rock-salt KI: calculated and measured properties

### Pressure slope of the gap
| source | value | notes |
|---|---|---|
| r2SCAN+rVV10 | 193 meV/GPa | calculated |
| experiment | 171 meV/GPa | NaCl structure, from shift of lowest exciton absorption peak, up to 3 kbar, UV absorption under pressure |

### Band gap
| source | value | notes |
|---|---|---|
| PBEsol with ACBN0's U's, on the r2SCAN+rVV10 structure | 6.06 eV | calculated |
| LAK | 4.51 eV | calculated |
| GW (G0W0 from LDA) | 5.99 eV | calculated |
| DFT-PBE | 3.86 eV | calculated |
| GW (G0W0 from PBE) | 6.16 eV | calculated |
| r2SCAN+rVV10 | 4.58 eV | calculated |
| rSCAN | 4.50 eV | calculated |
| DFT (LDA) | 3.87 eV | calculated |
| hybrid DFT (HSE06) | 5.03 eV | calculated |
| DD-r2SCANH with spin-orbit coupling, on the r2SCAN+rVV10 structure | 6.32 eV | calculated |
| LC-ωPBE, on the r2SCAN+rVV10 structure | 9.89 eV | calculated |
| PBE0 | 5.65 eV | calculated |
| GW (G0W0 from r2SCAN) | 6.57 eV | calculated |
| DFT-PBEsol | 3.86 eV | calculated |
| experiment | 6.3 eV | direct |
| experiment | 6.0 eV | rocksalt |

### TO phonon
| source | value | notes |
|---|---|---|
| r2SCAN+D3 | 108 cm⁻¹ | calculated |
| SCAN | 103 cm⁻¹ | calculated |
| DFT-PBEsol | 99.1 cm⁻¹ | calculated |
| optB86b-vdW | 107 cm⁻¹ | calculated |
| DFT-PBE | 87.8 cm⁻¹ | calculated |
| DFT (r2SCAN) | 101 cm⁻¹ | calculated |
| HSE06+D3 | 115 cm⁻¹ | calculated |
| PBE0 | 91 cm⁻¹ | calculated |
| revPBE | 72.4 cm⁻¹ | calculated |
| DFT (LDA) | 115 cm⁻¹ | calculated |
| hybrid DFT (HSE06) | 90.6 cm⁻¹ | calculated |
| HSEsol | 99.1 cm⁻¹ | calculated |
| r2SCAN+D4 | 105 cm⁻¹ | calculated |
| revTPSS | 90.5 cm⁻¹ | calculated |
| experiment | 101 cm⁻¹ | rock-salt, single crystal, from assignment of second-order Raman spectra |
| experiment | 102 cm⁻¹ | NaCl type |
| experiment | 98 cm⁻¹ | infrared absorption |
| experiment | 100 cm⁻¹ | Raman scattering |

### Heat capacity at 300 K
| source | value | notes |
|---|---|---|
| DFT (LDA) | 51.4 J/(K mol KI) | calculated |
| PET-OMAD-S (machine-learned potential) | 51.86 J/(K mol KI) | calculated |
| DFT-PBE | 52.6 J/(K mol KI) | calculated |
| DFT-PBEsol | 52.12 J/(K mol KI) | calculated |
| experiment | 52.8 J/(mol K) | heat capacity, 300 K |
| experiment | 13.16 cal/(mol K) | heat capacity, 298 K |
| experiment | 52.93 J/(mol K) | heat capacity, 298 K |